DFT results

According to r²SCAN, Ce2NiN3 (Immm) has a ρ_calc of 7.99 g/cm^3, an E_compound − E_competing phases of -81 meV per atom, an E_coh of 5.81 eV per atom and an electronic DOS g(EF) of 0.62 per eV per atom.
At the HSE level, AuCsF3 (I4/mmm) shows a calculated direct gap Eg^dir of 1.80 eV.
According to r2SCAN+rVV10, manganese ditelluride (MnTe2) (Pnnm) has a modulus of rigidity of 23.2 GPa and a Young's modulus (Y) of 58.5 GPa.
At the r2SCAN+rVV10 level, CaRuSi (P4/nmm) shows a volume per atom of 19.8 Å³/atom.
At the r²SCAN level, ZnCd2Ge3O9 (P-3) shows an electron DOS mass of 0.24 mₑ, a smallest principal value of the conduction-band effective mass tensor of 0.24 mₑ, a largest principal value of the conduction-band effective mass tensor of 0.25 mₑ, a vertical energy gap from the conduction band edge to the next band up of 1.69 eV, a density of states effective mass of holes mdh of 9.07 mₑ and a minimum eigenvalue of the hole effective-mass tensor of 3.56 mₑ.
At the r2SCAN+U+rVV10 level, Mn(HCO3)2 (Pbca) shows a formation energy of -1.51 eV per atom.
At the r²SCAN level, NiSrH2O (P4/mmm) shows a volume per atom of 10.3 Å³/atom.
According to LDA (VWN), O3-sodium cobalt oxide (R-3m) (-0.5% (0001) biaxial strain) has a calculated energy gap of 0.78 eV.
According to r2SCAN+U, V2SiO4 (Fd-3m) has a maximum atomic magnetic moment μ_max of 2.14 Bohr magnetons, a spontaneous magnetization of 0.00 T and an energy by which FM order is favored over the best competing order of -349.8 meV per magnetic atom.
At the r2SCAN+rVV10 level, MnK2S2 (Ibam) shows a ρ_calc of 2.51 g/cm^3, an E_compound − E_competing phases of -39 meV per atom and an E_coh of 3.64 eV per atom.
According to VASP (PBEsol with hybrid band edges), CuI (dopant: Na, doping density: 10^18/cm³, growth: 250 °C at anion share 0.9) has a base-10 logarithm of the hole concentration per cm³ of 19.05, an acceptor binding energy of 0.150 eV, a log10 of the compensating charge density in cm⁻³ of 16.93, a log₁₀(solubility/cm⁻³) of 16.32 and a supersaturation expressed as a chemical potential difference of 0.175 eV.
According to r²SCAN, α-barium aluminum pentafluoride has a ρ_calc of 4.59 g/cm^3, an E_compound − E_competing phases of -6 meV per atom and an E_coh of 5.50 eV per atom. Experimentally, it has a density of 4.53 g/cm³ (α, orthorhombic, powder).
According to GGA-PBE, tetragonal PbTiO3 (P4mm) (at 15 GPa) has a volume per atom of 11.7 Å³/atom. In the lab, PbTiO3 (P4mm) at ambient pressure shows a volume of 12.66 Å³/atom (90 K, diffraction).
At the r2SCAN+U level, lithium manganese(III,IV) oxide (LiMn2O4) (Imma) (metal: Li) shows a reduction potential vs. Li of 3.03 V, a gravimetric lithium storage capacity in the initial reduction step of 89 mAh/g, an oxidation potential vs. Li metal of 3.49 V and a specific capacity for lithium removal in the first oxidation step of 148 mAh/g.
At the Tersoff (force field) level, zinc-blende gallium monoarsenide (F-43m) (+1.5% (001) biaxial strain) shows an elastic strain energy of 4.108 meV per atom and a mean in-plane normal stress in the tension-positive convention of 1.900 GPa.
At the r²SCAN level, Cu7O6 (R-3m) shows a net spin moment of 0.00 μB/atom.
At the GGA-PBEsol level, V4ZrC4 (I4/m) shows a calculated energy gap of 0.00 eV.
According to r²SCAN, TaMnCo4Al2 (R-3m) has a volume per atom of 12.2 Å³/atom.
According to r2SCAN+rVV10, LaSrO2I (Cmcm) has a volume per atom of 23.9 Å³/atom.
At the GGA-PBEsol level, Al6TiTa (Cmmm) shows a volume per atom of 15.6 Å³/atom.
According to GGA-PBE, Th2KSi6 (P-3m1) has a formation energy of -0.35 eV per atom.
According to r²SCAN, GaZr2N (P6_3/mmc) has an intraband plasma energy at the r2SCAN level of 4.04 eV, a r2SCAN resistivity of a square wire of width 8 nm at 300 K of 44.1 μΩ·cm, a Ziman resistivity ρe-ph at T = 77 K (r²SCAN) of 4.49 μΩ·cm, a r2SCAN phonon-limited TCR at 300 K of 0.38 % per K, a Drude momentum relaxation time at T = 300 K calculated with r²SCAN of 10.3 fs and a ratio of the largest to the smallest principal resistivity of 1.19.
According to r2SCAN+rVV10, CdHg2O3 (Ama2) has a ρ_calc of 10.12 g/cm^3 and an E_coh of 2.62 eV per atom.
At the r²SCAN level, Mn3CuGe4O12 (Immm) shows a volume per atom of 9.6 Å³/atom.